formula  symmetry  case  method  remark  result  experimental value
monoclinic AlGa3SeTe5  Cm  -  PBEsol  -  lowest optical phonon at the zone centre (negative if imaginary) 27.23 cm⁻¹  -
monoclinic Sn2Sc8Te  C2/m  -  r2SCAN  -  volume 23.7 Å³/atom  -
omega-phase Ti  -  -1.5% uniaxial deformation along [0001]  MEAM (force field)  without LO-TO splitting  highest zone-center phonon 252 cm-1  -
β-ErB3H12  -  -  r2SCAN  -  formation energy -0.34 eV/atom  -
orthorhombic Li2SiO3  Cmc21  -  SCAN  -  calculated least direct gap 6.35 eV  -
wurtzite BAs  P63mc  at 12 GPa  GFN1-xTB (tight binding)  -  volume 12.2 Å³/atom  BAs (F-43m) at ambient pressure: volume 13.63 Å³/atom (diffraction)
LaNiRhP2  P4/nmm  -  r2SCAN  -  resistivity times mean free path along worst axis 47.1 ×10⁻¹⁶ Ω m²  -
orthorhombic GaLaO  Cmcm  -  r2SCAN  -  formation energy -2.27 eV/atom  -
hexagonal Ga3RhRu2Pa3  P-62m  -  r2SCAN  -  reflectance (450 nm) 52 %; reflectance (550 nm) 51 %; reflectance (633 nm) 53 %; reflectance (650 nm) 54 %  -
Sc4Mg  I4/mmm  -  r2SCAN  -  permittivity at 633 nm (ε1) -3.2; permittivity at 633 nm (ε2) 15  -
monoclinic Zn2Au5Sr4  P2/m  -  r2SCAN  -  states at the Fermi level per eV per atom of its element (Sr 4d) 0.50; states at the Fermi level per eV per atom of its element (Au 5d) 0.044; states at the Fermi level per eV per atom of its element (Zn 3d) 0.006  -
La7NiPt4  Cm  -  r2SCAN  -  electrons per atom (filled shells, La 5d) 2.1; band centre from the Fermi level (filled shells, La 5d) -2.27 eV; electrons per atom (filled shells, La 4f) 0.2; band centre from the Fermi level (filled shells, La 4f) -2.33 eV; electrons per atom (filled shells, Ni 3d) 8.9; band centre from the Fermi level (filled shells, Ni 3d) -2.17 eV  -